First-principles data

formula	symmetry	case	functional	remark	result	experiment
Ba3Zn3Al	C2/m	-	r²SCAN	-	average Bader charge of Ba 1.05 e; average Bader charge of Zn -1.00 e; average Bader charge of Al -0.14 e	-
LiIr(SO4)2	C2/m	-	r²SCAN	-	average Bader volume per Li atom 3.3 Å³; average Bader volume per Ir atom 13.3 Å³; average Bader volume per S atom 3.6 Å³; average Bader volume per O atom 13.7 Å³	-
KSe3	C2	-	r2SCAN and r2SCAN+rVV10	-	highest polar longitudinal optical phonon frequency 261 cm-1	-
CuAu3(110) [Pm-3m]/PoO2(110) [Fm-3m] junction	-	-	r2SCAN+rVV10	-	d_min (film–substrate) 1.95 Å; interfacial dipole energy 0.979 eV	-
2H-ScCuO2	P63/mmc	uniaxially strained by -1% along [1-100]	r2SCAN+D3(BJ)-ATM	without LO-TO splitting	highest optical phonon frequency at Γ 753 cm-1	-
V12FeCo3	Pmmm	-	r²SCAN	-	DOS at the Fermi level 0.52 per eV per atom	-
Rb2K3CuAs2	P63/mmc	-	r2SCAN+rVV10	-	me* (DOS) 0.27 m_e; effective conduction band density of states (300 K) 3.5e+18 cm⁻³; spacing of the two lowest CBs 0.83 eV; effective mass of holes 3.1 m_e; valence-band density-of-states effective mass 8.3 m_e; valence-band effective DOS at 300 K 6e+20 cm⁻³	-
NaCuPuS3	Cmcm	-	r²SCAN	-	first-neighbor distance r(Cu–S) 2.27 Å; first-neighbor distance r(Pu–S) 2.69 Å; first-neighbor distance r(Na–S) 2.96 Å	-
Cr3Si on InP(001)	-	-	r2SCAN with HSE06 band edges	this method failed a lab check: a barrier's change between two contacts on one III–V crystal; this method failed a lab check: a barrier's change between two nitrides or other such compounds on Si or Ge	n-type SBH 0.36 eV; p-type SBH 0.97 eV	-
Ca2MgO3	P-3m1	calculated at 300 K	r²SCAN	-	Λ_median of heat-carrying phonons 15 nm; median heat-carrier speed 4.5 km/s; median phonon scattering time for heat-carrying modes 3.1 ps	-
Y4GeTe4	C2/m	N(Ge), optimal growth conditions for forming the defect	r2SCAN+rVV10 with HSE06 band edges	-	defect formation energy of the +1 charge state for EF at the valence band edge 1.48 eV; defect formation energy of the 0 charge state for EF at the valence band edge 1.65 eV	-
YBiS2Se	P2/m	-	PET-OMAD-S+D3(BJ) (machine-learned potential)	-	bulk modulus 38 GPa	-
ZrGe2	Cmmm	-	r²SCAN	-	volume per atom 18 A^3/atom	ZrGe2 (Cmcm): volume = 17.78 Å³/atom (diffraction)
IrAsP	P21/c	-	r2SCAN + spin-orbit coupling	-	magnitude of the valence-band spin splitting 0.00 meV; spin-splitting coefficient αVB 0.00 eV Å; spin splitting ΔCB 0.00 meV; conduction-band spin-splitting constant α 0.00 eV Å	-
BaNpCl6	R-3	-	r2SCAN+U	-	absolute local spin moment on Np including SOC 2.73 μB; net spin magnetisation including spin-orbit coupling 2.87 μB per formula unit	-
Mg3MoO6	R3	-	r2SCANh	-	static εr 17	-
PdS2	R-3m	-	HSE06+D3	-	total magnetic moment per atom 0.0 μB/atom	-
Bi7Ta3O18	P1	-	r²SCAN	signs depend on the cell's orientation	electronic EO coefficient r33^el 0.09 pm/V; electronic EO coefficient r42^el 0.18 pm/V; electronic EO coefficient r12^el 0.02 pm/V; electronic EO coefficient r11^el 0.10 pm/V; electronic EO coefficient r62^el -0.14 pm/V; electronic EO coefficient r61^el 0.02 pm/V	-
CaZr2N3	P-3m1	-	r²SCAN	-	bulk modulus 200 GPa	-
Sc5Co4Ru	P4/mmm	-	r²SCAN	-	single-crystal elastic constant C11 217 GPa; single-crystal elastic constant C12 50.7 GPa; single-crystal elastic constant C13 52.3 GPa; single-crystal elastic constant C33 215 GPa; single-crystal elastic constant C44 52.9 GPa; single-crystal elastic constant C66 66.6 GPa	-
CeCl6F2	P-1	-	r2SCAN+rVV10	-	calculated smallest direct gap 0.42 eV	-
TaCoNiRh	Pmmm	-	r²SCAN	-	occupation n_4d per Rh atom 8.3; normalized first moment of the occupied Rh 4d projected density of states about EF -3.62 eV	-
Y3ScMg6	P21/m	-	r²SCAN	-	single-crystal elastic constant C46 15.8 GPa	-
Sc2S3	Fddd	-	r2SCAN+rVV10	-	volume per atom 21 A^3/atom	-
ZrRuC	P-62m	-	r²SCAN	metallic, and in good metals electrons carry most of the heat	bulk-to-shear modulus ratio 1.97; longitudinal elastic wave velocity (vl) 6.98 km/s; transverse speed of sound 3.84 km/s; average acoustic velocity 4.28 km/s; Debye temperature (ΘD) 547 K; minimum lattice thermal conductivity κ_min 1.5 W/(m·K)	-
Ag4AuBr5	R3m	-	r2SCAN+rVV10 shifted to the HSE06 gap	-	n(E ⊥ c) at 589 nm 2.02; c-axis refractive index at 589 nm 2.10	-
Ag2InAsSe4	P1	-	r2SCAN+rVV10	-	bulk-to-shear modulus ratio 2.33; longitudinal elastic wave velocity (vl) 3.13 km/s; transverse speed of sound 1.64 km/s; average acoustic velocity 1.83 km/s; Debye temperature (ΘD) 193 K; minimum lattice thermal conductivity κ_min 0.44 W/(m·K)	-
LaY2Sc2	-	film, in (101) orientation,, roughly 12 angstroms thick, using the ordered phase's crystallographic axes, outermost scandium atoms replaced by zirconium	HSE	-	near-Fermi-level density of states (DOS, window half-width ≈ 0.2 eV) 0.967 states/eV per atom	-
La2TaIr4Si3	P-4m2	-	r²SCAN	-	volume per atom 18 A^3/atom	-
Sm2Mn3Sb4S12	C2/m	-	vdW-DF-cx	in its own antiferromagnetic order; 4f moments left out	total magnetic moment per atom 0.0 μB/atom	-
K2NaLaF6	I4/m	biaxially strained by -1.5% in the (001) plane	r²SCAN	-	calculated smallest valence-to-conduction band gap at the same k-point 7.252 eV	-
Sc2SnS4 (001)	Pnma	-	r²SCAN	-	specific surface energy 0.5 J/m^2	-